Computed values

- AlBN2 in P-4m2, biaxial ε∥ = +1%, (001) plane: hybrid DFT (HSE06) theoretical energy band gap 4.00 eV
- wurtzite-derived Mg2SbN3, vacancy on the N sublattice, 8b site (0.16, 0.17, 0.39): r2SCAN with HSE06 band edges (remark: further charges may be stable) ε(+1/0) − Ev 2.66 eV, donor ionization energy (+1/0) 0.04 eV
- CaGeIrO6 in P-31c: DFT (r2SCAN) shortest Ge–O bond length 1.90 Å, shortest Ir–O bond length 1.93 Å, shortest Ca–O bond length 2.37 Å
- SrSi2O5 in Cmce: DFT (r2SCAN) mean phonon frequency ⟨ω⟩ for Sr atoms 140 1/cm, mean phonon frequency ⟨ω⟩ for Si atoms 540 1/cm, mean phonon frequency ⟨ω⟩ for O atoms 533 1/cm
- BeCd3Te3Se in R3m: DFT (r2SCAN) formation energy per atom -0.56 eV atom⁻¹
- Rb2Ca2PAs in P4mm: DFT (r2SCAN) directional harmonic mean hole mass ⟨1/mh*⟩⁻¹ 1.279 m_e
- Ba3TiTa2O9 in P-1: r2SCAN+U shortest Ta–O bond length 1.94 Å, shortest Ti–O bond length 2.12 Å, shortest Ba–O bond length 2.88 Å
- scheelite-type YVO4 in I41/a: r2SCAN+rVV10 net spin moment 0.00 μB/atom
- LaY2 in C2/m: DFT (r2SCAN) theoretical energy band gap 0.00 eV
- Ca3GeO in Pnma, neutral O vacancy, O-rich: DFT (r2SCAN) unrelaxed defect formation energy 7.40 eV, change in total magnetic moment 0.0 Bohr magnetons
- rhombohedral ZnPtF6(01-12) covered by rhombohedral Mo3Te4(10-11): r2SCAN+rVV10 (remark: this method failed a lab check: work of separation) ideal work of separation (W_sep) 0.57 J/m2
- Mg6FeS6O2 in I4/mmm: rVV10 net spin moment 0.13 μB/atom
- Sr2AgGa5 in Cmcm: DFT (r2SCAN) formation energy per atom -0.44 eV atom⁻¹
- Ca3PtCu in Pmmn: DFT (r2SCAN) bulk modulus B0 37 GPa
- Ti3AlC in Pm-3m: r2SCAN+rVV10 bulk modulus B0 165 GPa [experiment: bulk modulus = 140.4 GPa (powder)]
- NiCu in I4_1/amd: DFT (r2SCAN) unscreened Drude plasma frequency ħω_p 5.89 eV, minimum principal-axis bare plasma energy ħω_p,min 5.75 eV, lowest plasmon energy 4.88 eV, width of the transparency window above the plasmon 0.00 eV, negative of the ratio of the real to the imaginary part of the permittivity at 633 nm 0.67, solar absorptivity of the opaque material 31 %
- Zn2Si in Fm-3m: DFT (LDA) (remark: without LO-TO splitting) highest phonon wavenumber at q = 0 (without LO–TO splitting) 257 1/cm
- ZnGa2TiO6 in P2_1/c: DFT (r2SCAN) net spin moment 0.00 μB/atom
- Ta4Co5As5 in I-4, Ta vacancy: r2SCAN with HSE06 band edges ZPL (h⁺ capture at q = -2) 1.13 eV, lattice relaxation energy for hole capture by the -2 charge state 0.16 eV, average vibrational quantum for hole capture by a center of charge -2 26 meV, lower bound to the Huang-Rhys S factor for hole capture at a centre in charge state -2 6.0, classical NMP hole-capture barrier (initial charge state -2) 1.49 eV, emission peak energy for radiative hole capture in charge state -2 0.97 eV
- C14 Laves phase TaFe2: DFT (r2SCAN) ρλ figure of merit along the worst transport axis 15.9 ×10⁻¹⁶ Ω m², transport spin polarisation 15 %
- rhombohedral Ca2AsI(10-14) deposited on cubic Si(100), coincidence cell 2: r2SCAN+rVV10 with HSE06 band edges valence band offset (film relative to the substrate) -0.353 eV, conduction band offset (film relative to the substrate) 0.635 eV
- HfZrTi2N2 in Pm: PET-MAD-S 1.6 (machine-learned potential) formation energy per atom -1.40 eV atom⁻¹
- RhBiS in P2_13, under 3 GPa: DFT (r2SCAN) lattice parameter a 6.136 Å, density 9.890 g/cm3, mean nearest-neighbour distance 2.502 Å, mean bond length between the S site and its 4 nearest neighbours 2.487 Å [experiment: RhBiS (pyrite-type derivative, P213) at ambient pressure: a = 6.138 Å (298 K), density = 9.88 g/cm³ (298 K, X-ray density)]
- SrRhBi2 in Immm: r2SCAN+rVV10 PDOS(EF) of strontium 4d orbitals per eV per atom of Sr 0.25, PDOS(EF) of rhodium 4d orbitals per eV per atom of Rh 0.63, PDOS(EF) of bismuth 6s orbitals per eV per atom of Bi 0.047, PDOS(EF) of bismuth 6p orbitals per eV per atom of Bi 0.41
- MgRh3In2 in Cmmm: DFT (r2SCAN) small-sphere absorption in water over the 400–700 nm range 19 μm²/μm³, small-sphere absorption in water over the 700–1350 nm range 5.9 μm²/μm³
- Ca5Si2N6 in C2/m: hybrid DFT (HSE06) mean atomic volume 14.1 A^3/atom [experiment: volume = 14.34 Å³/atom (293 K, diffraction)]
- Ba4B11O20F in Cmc2_1: DFT (r2SCAN) barium 5p occupation number per atom 5.9, occupied Ba 5p band centre relative to the VBM -10.52 eV, boron 2p occupation number per atom 1.1, occupied B 2p band centre relative to the VBM -5.18 eV, oxygen 2p occupation number per atom 5.0, occupied O 2p band centre relative to the VBM -3.03 eV
- hexagonal Ga2S3: B3LYP theoretical width of the largest electronic gap close to EF 2.956 eV, theoretical HOMO-LUMO energy gap ΔEHL 2.956 eV [experiment: Ga2S3 (Cc): band gap = 2.8 eV]
- CaLaMgPN4 in I-4: an estimate of Ce³⁺'s light (PBEsol ΔSCF and a learned potential's force constants, scaled to measurement) est. Ce(III) 5d-to-4f transition energy in emission 2.16 eV
- La2TiPdAs2O2 in P-4m2: DFT (r2SCAN) me* in the ab plane 2.5 m_e, me* along c 42 m_e
- Zr2Ir3Si5 in Ibam, 193Ir Mössbauer spectrum: DFT (r2SCAN) average isomer shift relative to Ir metal 0.64 mm/s
- Zr2Cu2In in P42/mnm: DFT (r2SCAN) vibrational contribution to the free energy at 50 K 27 meV atom⁻¹, vibrational contribution to the free energy at 100 K 24 meV atom⁻¹, vibrational contribution to the free energy at 200 K 4 meV atom⁻¹, vibrational contribution to the free energy at 298 K -28 meV atom⁻¹, vibrational contribution to the free energy at 600 K -167 meV atom⁻¹, vibrational contribution to the free energy at 1000 K -411 meV atom⁻¹